compound; symmetry; case; lab value; method; remark; result
Cu2MoO4; Fddd; electrons; -; HSE06 + spin-orbit coupling; -; "S (600 K, doping 1e+18 cm⁻³) -776 uV/K; S (600 K, doping 1e+19 cm⁻³) -577 uV/K; S (600 K, doping 1e+20 cm⁻³) -380 uV/K; S (600 K, doping 1e+21 cm⁻³) -187 uV/K"
trigonal PdGeIrO6; P-31c; -; -; r²SCAN; -; magnetic moment per atom 0.1 μB per atom
orthorhombic ordered Sn0.25Ge0.125Si0.625; Imm2; -; -; GGA-PBEsol; -; enthalpy of formation 0.1 eV atom⁻¹
Zr2Co3Ge4; Cmce; -; -; r²SCAN; -; "mean interband contribution to Im ε between 800 and 2500 nm 36.5; volume-normalized absorption cross-section of a small spherical particle in water, averaged over λ = 700–1350 nm 5.3 μm² per μm³; volume-normalized absorption cross-section of a small spherical particle in water, averaged over λ = 400–700 nm 12.3 μm² per μm³"
monoclinic MnGeSe4; P2/m; -; -; r2SCAN+rVV10; -; theoretical density 5.55 g cm⁻³
a-Ge18Sb22S60 (at.%); -; -; -; r2SCAN+D3; a learned potential made the glass; formation energy per atom -0.238 eV atom⁻¹
monoclinic CuNb3O8; P2_1/c; -; -; r2SCAN shifted to the HSE06 gap; -; "computed absorption threshold measured from the band-gap energy 0.09 eV; optical absorption edge at 10 μm⁻¹ (direct transitions only) 1.95 eV; direct optical absorption coefficient α at λ = 589 nm 24 per μm; ideal solar cell efficiency for a 0.5 μm thick absorber with direct absorption only 24.2 %"
tetragonal K2TiBr4Cl2; I4/mmm; -; -; PET-OMat-S (machine-learned potential); -; enthalpy of formation -1.7 eV atom⁻¹
tetragonal Hf2PdSb3; P-4m2; -; -; GGA-PBEsol; -; incompressibility 115 GPa
amorphous Al80Hf20 oxynitride with 50% N; -; -; -; r2SCAN+rVV10; a learned potential made the glass; "harmonic phonon specific heat at 100 K 0.150 J g⁻¹ K⁻¹; harmonic phonon specific heat at 150 K 0.256 J g⁻¹ K⁻¹; harmonic phonon specific heat at 200 K 0.351 J g⁻¹ K⁻¹; harmonic phonon specific heat at 250 K 0.429 J g⁻¹ K⁻¹; harmonic phonon specific heat at 300 K 0.491 J g⁻¹ K⁻¹; harmonic phonon specific heat at 400 K 0.575 J g⁻¹ K⁻¹"
rhombohedral MnSc2SnO6; R3; -; -; r2SCAN + spin-orbit coupling; -; "magnetocrystalline anisotropy constant 0.020 MJ/m³; magnetic anisotropy energy (MAE) 0.015 meV per magnetic atom"
orthorhombic Sc2ZrSe; Cmcm; -; -; r²SCAN; -; interband ε2 averaged over 800–2500 nm 22
monoclinic K2UTe3; C2/m; -; -; r2SCAN+rVV10; -; "shear elastic modulus 14.6 GPa; Young's modulus 36.7 GPa; transverse contraction ratio 0.26; theoretical density 5.18 g cm⁻³; modulus of hydrostatic compression 25.3 GPa; elastic anisotropy (universal index) 1.1"
NaScTe2; R-3m; -; band gap = 1.2 eV (powder, optical absorption); HSE; -; "computed minimum vertical gap between the valence and conduction bands 2.16 eV; computed Eg^SOC 1.13 eV"
trigonal Pr2TeS2; P-3m1; -; -; r2SCAN+rVV10; -; "number of electrons in occupied 5d states per Pr atom 1.8; number of electrons in occupied 5s states per Te atom 1.7; band center ε_5s − E_VBM of occupied Te states -10.03 eV; number of electrons in occupied 5p states per Te atom 4.7; band center ε_5p − E_VBM of occupied Te states -1.51 eV; number of electrons in occupied 3p states per S atom 4.7"
monoclinic PNbO4; C2/c; -; -; GGA-PBEsol; -; "optical constant n at 193 nm 1.851; imaginary refractive index (193 nm) 1.621; orientationally averaged refractive index in the long-wavelength limit 2.349"
GdAl0.75Ga0.25O3; Pnma; random alloy; -; r²SCAN; -; mean absolute spin magnetic moment within Gd atomic spheres 6.86 Bohr magnetons
rhombohedral NiRu2PtAl4; R-3m; Ru-99 Moessbauer spectrometry; -; r²SCAN; -; "chemical isomer shift of Ru relative to ruthenium metal -0.45 mm/s; electric quadrupole interaction parameter eQV_zz for ruthenium 0.01 mm/s; EFG Vzz (Ru) 0.099 ×10²¹ V/m²; ηQ(Ru) 0.00"
tetragonal Mg2Ru5AlP2; P4/mbm; -; -; r²SCAN; -; "shortest Ru–P bond length 2.26 Å; shortest Ru–Al bond length 2.60 Å; shortest Mg–P bond length 2.69 Å"
LBO (lithium triborate); -; on the r2SCAN structure; optical gap = 8.0 eV (single crystal, absorption edge at 155 nm); HSE06 with spin-orbit coupling; -; computed bandgap 8.3 eV
Co3PtAl2; Cm; -; -; PET-OMat-S (machine-learned potential); -; incompressibility 161 GPa
monoclinic lithium terbium tetraphosphate (LiTbP4O12); C2/c; -; -; r²SCAN; -; static dielectric constant 6
Ti4CuZnC2; P-6m2; -; -; r²SCAN; -; "imaginary dielectric function ε2 (interband only) at 0.5 eV 74; imaginary dielectric function ε2 (interband only) at 0.75 eV 63; imaginary dielectric function ε2 (interband only) at 1 eV 35; imaginary dielectric function ε2 (interband only) at 1.25 eV 24; imaginary dielectric function ε2 (interband only) at 1.5 eV 14; imaginary dielectric function ε2 (interband only) at 2 eV 11"
monoclinic Cs3AcU2Te6; C2/m; -; -; r2SCAN+rVV10; -; "U-site μ_spin magnitude (incl. SOC) 2.68 Bohr magnetons; net μ_spin (SOC) 5.79 μB per formula unit"
triclinic CeHf3O8; P-1; Al_Hf defect, site 2i at 0.23 0.71 0.99; -; r2SCAN with HSE06 band edges; further charges may be stable; "(-/+) charge transition level above the VBM 1.06 eV; (-/+) charge transition level below the CBM 2.86 eV"
rhombohedral CaV(CO3)2; R-3; at 300 K; -; r2SCAN+U; -; "κL along a 7.8 W/m·K; lattice thermal conductivity κl in the b direction 7.8 W/m·K; κph ∥ c 6.5 W/m·K"
P6_3mc beryllium oxide (10-10)/P4_2/mnm germanium dioxide (101); -; -; -; r2SCAN+rVV10 with HSE06 band edges; -; "valence band step from GeO2 to BeO -0.37 eV; conduction band step from GeO2 to BeO 5.48 eV"
GaBN2; P-4m2; -; -; BEEF-vdW; -; V/N 9 Å³/atom
monoclinic Cu2ZnGeTeS3; Cm; -; -; r2SCAN's bands fitted to HSE06's (with spin-orbit coupling); -; Eg used (HSE06+SOC) 1.15 eV
rhombohedral In2Al5As4Bi3; R3m; -; -; GGA-PBEsol; -; lowest optical phonon frequency at Γ (imaginary shown as negative) 16.40 cm-1
amorphous Si57Sr24Al19 oxide; -; -; -; r2SCAN+rVV10; "a learned potential made the glass; this method failed its lab check; its conductivities tend to be low"; Allen–Feldman κ at 600 K 0.887 W/m·K
Ra3Fe2O8; R-3m; -; -; r2SCAN+U; -; "antiferromagnetic ordering temperature 35 K; T_MFA 45 K; paramagnetic Curie temperature θp 37 K; bandwidth of the spin-wave dispersion 13 meV"